First-principles data

Crystal & Symmetry & System & measured & Method & Result \\
\hline
Pu$_2$NaF$_7$ & R$\bar{3}$m & - & - & HSE06 & calculated least direct gap 3.83 eV \\
CaAl24O36 & Amm2 & - & - & HSE06 & calculated least direct gap 3.31 eV; density 3.50 g/cm³; energy above competing phases 53 meV/atom \\
MoMgSr$_2$N$_4$ & Pmmn & - & - & HSE06 & calculated least direct gap 2.64 eV; calculated band gap with spin-orbit coupling 2.58 eV \\
UCeK$_2$O$_6$ & Fm$\bar{3}$m & - & - & HSE06 & calculated least direct gap 3.81 eV; calculated band gap with spin-orbit coupling 3.24 eV; calculated least direct gap with spin-orbit coupling 3.24 eV \\
BeHg$_2$Te$_3$ & Cmc2$_1$ & - & - & HSE06 & calculated least direct gap 1.21 eV \\
Ti$_2$Si$_2$O$_7$ & C2/m & - & - & r2SCAN+U & calculated least direct gap 2.07 eV \\
Al$_4$BaSe$_7$ & Pc & on the r2SCAN+rVV10 structure & - & G₀W₀@r2SCAN, plus r2SCAN's shift by spin-orbit coupling & calculated least direct gap 4.11 eV \\
ordered Hf$_{0.5}$Ti$_{0.5}$O$_2$ & I$\bar{4}$m2 & - & - & HSE06 & calculated least direct gap 4.07 eV \\
BaAl$_2$O$_7$B$_2$ & R32 & - & optical gap 6.19 eV & HSE06 & calculated least direct gap 6.45 eV \\
2H-VTe$_2$ & - & - & - & HSE06 & calculated least direct gap 1.09 eV \\
NbScO$_4$ & C2/m & - & NbScO4 (monoclinic wolframite-type, P2/c): band gap 4.8 eV (powder, UV-vis diffuse reflectance) & HSE06 & calculated least direct gap 5.32 eV; calculated band gap with spin-orbit coupling 4.81 eV \\
Al$_2$Ba$_3$P$_4$ & Pnma & - & - & HSE06 & calculated least direct gap 2.00 eV; calculated band gap with spin-orbit coupling 2.00 eV \\